Computed values

Q: What does r2SCAN give for Ti₂Ag₅ (space group I4/mmm, no. 139)?
A: The compression modulus is 110 GPa.

Task: estimate the PET-OMat-S (machine-learned potential) result for Pd7Sb (space group Fm-3m).
Answer: compression modulus 149 GPa

Q: What does r2SCAN+U+rVV10 give for CdMnGeO4 (space group P4122)?
A: The compression modulus is 163 GPa.

Q: What does PBE give for Pb5Ge3O11 (space group P3)?
A: The compression modulus is 31 GPa.
In the lab, it shows a bulk modulus of 39.51 GPa (trigonal, single crystal, 298 K, Hill average of single-crystal constants, adiabatic, ultrasonic pulse).

Task: estimate the r2SCAN+U result for CuCo₁₁O₁₆ (space group P2/m, no. 10).
Answer: compression modulus 216 GPa

Q: What does r2SCAN give for NaSiAsTe (space group Pca2₁, no. 29)?
A: The compression modulus is 27 GPa.

Task: estimate the r2SCAN result for TiIrZn (space group Pnma).
Answer: compression modulus 175 GPa

Q: What does r2SCAN+rVV10 give for C₄H₄N₆S₄Zn (space group P2₁2₁2₁, no. 19)?
A: The compression modulus is 18 GPa.

Task: estimate the B3LYP result for antifluorite Mg₂Sn.
Answer: compression modulus 43 GPa
Experimentally, it has a bulk modulus of 41.3 GPa (single crystal, from measured single-crystal elastic constants).

Task: estimate the r2SCAN+U result for BaCaVF₇ (space group P2₁/c, no. 14).
Answer: compression modulus 57 GPa

Q: What does r2SCAN0 give for NaMgF₃ (space group Pnma, no. 62)?
A: The compression modulus is 81 GPa.
Measurements on it find a bulk modulus of 75.7 GPa (perovskite, 298 K, adiabatic, Voigt-Reuss-Hill average).

Task: estimate the r2SCAN result for Mg₂Sc₃CrS₈ (space group R3̄m, no. 166).
Answer: compression modulus 77 GPa